Calculated properties

[PET-OMAD, anharmonic (SCPH), at 300 K (on a structure that the potential relaxed and DFT didn't)] CsBiF4 (space group R-3m), temperature: 300: V(300 K) from SCPH with an ML potential = 20.02 Å³/atom, vibrational entropy at room temperature from SCPH with a machine-learning potential = 220.2 J/(mol K)
[PET-OMAD, anharmonic (SCPH), at 300 K (on a structure that the potential relaxed and DFT didn't)] CaCu2HgCl6 (space group R-3), temperature: 300: V(300 K) from SCPH with an ML potential = 23.81 Å³/atom, vibrational entropy at room temperature from SCPH with a machine-learning potential = 415 J/(mol K)
[PET-MAD, anharmonic (SCPH), at 300 K, on a structure that the potential relaxed and DFT didn't] AlWO4 (space group C2/m), temperature: 300: V(300 K) from SCPH with an ML potential = 9.98 Å³/atom, vibrational entropy at room temperature from SCPH with a machine-learning potential = 82.8 J/(mol K); vs expt.: volume = 9.78 Å³/atom (diffraction)
[PET-MAD, anharmonic (SCPH), at 300 K, on a structure that the potential relaxed and DFT didn't] CsAsF6 (space group R-3), temperature: 300: V(300 K) from SCPH with an ML potential = 17.60 Å³/atom, vibrational entropy at room temperature from SCPH with a machine-learning potential = 224.0 J/(mol K)
[PET-OMAD, anharmonic (SCPH), at 300 K (on a structure that the potential relaxed and DFT didn't)] Cs3Bi (space group Fm-3m), temperature: 300: V(300 K) from SCPH with an ML potential = 50.27 Å³/atom, vibrational entropy at room temperature from SCPH with a machine-learning potential = 262.0 J/(mol K)
[PET-MAD, anharmonic (SCPH), at 300 K, on a structure that the potential relaxed and DFT didn't] Al2SnAs2 (space group Pnma), temperature: 300: V(300 K) from SCPH with an ML potential = 25.28 Å³/atom, vibrational entropy at room temperature from SCPH with a machine-learning potential = 153.0 J/(mol K)
[PET-OMAD, anharmonic (SCPH), at 300 K, on a structure that the potential relaxed and DFT didn't] MgPdO3 (space group R-3), temperature: 300: V(300 K) from SCPH with an ML potential = 10.62 Å³/atom, vibrational entropy at room temperature from SCPH with a machine-learning potential = 78.0 J/(mol K)
[PET-OMAD, anharmonic (SCPH), at 300 K (on a structure that the potential relaxed and DFT didn't)] Tl2ICl (space group Fm-3m), temperature: 300: V(300 K) from SCPH with an ML potential = 32.86 Å³/atom, vibrational entropy at room temperature from SCPH with a machine-learning potential = 244.8 J/(mol K)